We ran rVV10 on NiRhAl2 (I-4m2) and found that its formation energy from the elements is -0.67 eV atom⁻¹.
When Ti4MoCo (Cmmm) is calculated with r2SCAN, the formation energy from the elements is -0.12 eV atom⁻¹.
When K2InNpCl6 (C2/m) is calculated with r2SCAN+rVV10, the formation energy from the elements is -2.06 eV atom⁻¹.
When BiNbO3 (P-1) is calculated with r2SCAN+rVV10, the formation energy from the elements is -2.27 eV atom⁻¹.
When Hg3SSe2 (Cmc2_1) is calculated with r2SCAN, the formation energy from the elements is -0.24 eV atom⁻¹.
When Zr4GaC2 (Cmcm) is calculated with r2SCAN, the formation energy from the elements is -0.82 eV atom⁻¹.
We ran r2SCAN+rVV10 on BiSnGeO5 (P1) and found that its formation energy from the elements is -1.64 eV atom⁻¹.
We ran MACE-MPA-0 (machine-learned potential) on Sc3GaAl2N6 (P3m1) and found that its formation energy from the elements is -1.35 eV atom⁻¹.
We ran r2SCAN on Ba6Tl5 (Immm) and found that its formation energy from the elements is -0.49 eV atom⁻¹.
When C14H19NO2 (P2_1) is calculated with r2SCAN+rVV10, the formation energy from the elements is -0.19 eV atom⁻¹.
When Fe2Ni5Si (Pbam) is calculated with r2SCAN, the formation energy from the elements is -0.19 eV atom⁻¹.
When SrAgIn (C2/m) is calculated with HSE06, the formation energy from the elements is -0.39 eV atom⁻¹.
We ran r2SCAN on chalcopyrite CuBSe2 and found that its formation energy from the elements is -0.19 eV atom⁻¹.
We ran revPBE on NbMn2 (P63/mmc) and found that its formation energy from the elements is -0.15 eV atom⁻¹. Experiment gives NbMn2 (P63/mmc) a formation enthalpy of -45.2 kJ/mol (at 298 K, by drop calorimetry).
We ran r2SCAN on Ti2Ta3Mo4 (P-3m1) and found that its formation energy from the elements is -0.12 eV atom⁻¹.
When Zr4RuRh3 (Amm2) is calculated with PET-OMat-S (machine-learned potential), the formation energy from the elements is -0.76 eV atom⁻¹.